Compound  Symmetry  Method  Result  experiment
Co8IrS8  Fm-3m  DFT (r2SCAN)  rigidity modulus 78.7 GPa; modulus of elasticity 195 GPa; ν 0.24; density 6.46 g/cm3; bulk modulus of elasticity 125 GPa  -
SrCu2Ge  P63/mmc  DFT (r2SCAN)  rigidity modulus 31.9 GPa; modulus of elasticity 82.1 GPa; ν 0.28; density 5.88 g/cm3; bulk modulus of elasticity 60.5 GPa; universal anisotropy index A^U 2.4  -
C12H8Ag2N4  C2/c  r2SCAN+rVV10  rigidity modulus 12.6 GPa; modulus of elasticity 34.0 GPa; ν 0.35; density 2.70 g/cm3; bulk modulus of elasticity 23.6 GPa; universal anisotropy index A^U 7.3  -
Ca3YV4O12  Pm  r2SCAN+U  rigidity modulus 104 GPa; modulus of elasticity 265 GPa; ν 0.27; density 4.63 g/cm3; bulk modulus of elasticity 194 GPa; universal anisotropy index A^U 0.10  -
IrIn₄S₂  C2/m  r2SCAN+rVV10  rigidity modulus 24.3 GPa; modulus of elasticity 62.0 GPa; ν 0.28; density 7.16 g/cm3; bulk modulus of elasticity 39.9 GPa; universal anisotropy index A^U 1.5  -
C14 YMg₂  -  DFT (r2SCAN)  rigidity modulus 27 GPa; modulus of elasticity 67 GPa  -
EuGaSn  P63/mmc  DFT (r2SCAN)  rigidity modulus 32.5 GPa; modulus of elasticity 79.0 GPa; ν 0.22; density 7.04 g/cm3; bulk modulus of elasticity 44.2 GPa; universal anisotropy index A^U 0.71  -
P₂S₇  P2₁/c  r2SCAN+rVV10  rigidity modulus 6.9 GPa; modulus of elasticity 17.5 GPa; ν 0.27; density 2.16 g/cm3; bulk modulus of elasticity 12.1 GPa; universal anisotropy index A^U 2.3  -
Pt6AgSn  P4/mmm  DFT (r2SCAN)  rigidity modulus 48.3 GPa; modulus of elasticity 135 GPa; ν 0.40; density 18.2 g/cm3; bulk modulus of elasticity 220 GPa; universal anisotropy index A^U 0.72  -
NbMo₃B₄  Amm2  DFT (r2SCAN)  rigidity modulus 204 GPa; modulus of elasticity 501 GPa; ν 0.23; density 8.34 g/cm3; bulk modulus of elasticity 310 GPa; universal anisotropy index A^U 0.12  -
Cs₂YbFe(CN)₆  Fm3̄m  DFT (r2SCAN)  rigidity modulus 17.0 GPa; modulus of elasticity 45.7 GPa; ν 0.34; density 3.41 g/cm3; bulk modulus of elasticity 48.4 GPa; universal anisotropy index A^U 16  -
MgScAlO₄  R3m  DFT (r2SCAN)  rigidity modulus 80.9 GPa; modulus of elasticity 211 GPa; ν 0.30; density 3.54 g/cm3; bulk modulus of elasticity 180 GPa; universal anisotropy index A^U 0.06  MgScAlO4 (rhombohedral YbFe2O4-type layered, R-3m): bulk modulus 143 GPa (300 K, high-pressure synchrotron powder XRD)
Nb4GaSiC2  P-6m2  DFT (r2SCAN)  rigidity modulus 104 GPa; modulus of elasticity 266 GPa; ν 0.28; density 7.22 g/cm3; bulk modulus of elasticity 199 GPa; universal anisotropy index A^U 1.0  -
Ca₂C  P4₂/mnm  r2SCAN+rVV10  rigidity modulus 27 GPa; modulus of elasticity 68 GPa  -
HfZr₂Fe₅Co  P3̄m1  DFT (r2SCAN)  rigidity modulus 82 GPa; modulus of elasticity 207 GPa  -
zinc diphosphide  Imm2  DFT (r2SCAN)  rigidity modulus 47 GPa; modulus of elasticity 119 GPa  ZnP2 (P41212): shear modulus 39.3 GPa (single crystal, ultrasonic velocities)